Calculated properties

DFT-HSE06 predicts that Zn3As2 (P42/nmc, #137) has a calculated direct band gap of 0.70 eV, a density ρ of 5.58 g/cc and an energy relative to the most stable decomposition products of 16 meV/atom. Experimentally, Zn3As2 (I41/acd) has a band gap of 1.0 eV. Experimentally, Zn3As2 (phase not stated) has a density of 5.53 g/cm³ (300 K). DFT-HSE06 gives K2ReF6 (P-3m1, #164) a calculated direct band gap of 4.13 eV. DFT-r2SCAN gives Yb2SiO4 (C2/m, #12) a calculated direct band gap of 0.11 eV. DFT-r2SCAN predicts that Cr2AsO6 (C2/m, #12) has a calculated direct band gap of 0.25 eV. r2SCAN+rVV10 predicts that PbI2 (Fm-3m, #225) has a calculated direct band gap of 2.39 eV. As measured, PbI2 (P-3m1) has a band gap of 2.4 eV. r2SCAN+rVV10 gives BaTl2Bi2S2 (R-3m) a calculated direct band gap of 0.22 eV. DFT-HSE06 gives Rb2AsS3 (C2/m) a calculated direct band gap of 3.01 eV. DFT-HSE06 predicts that KYO2 (R-3m, #166) has a calculated direct band gap of 5.81 eV.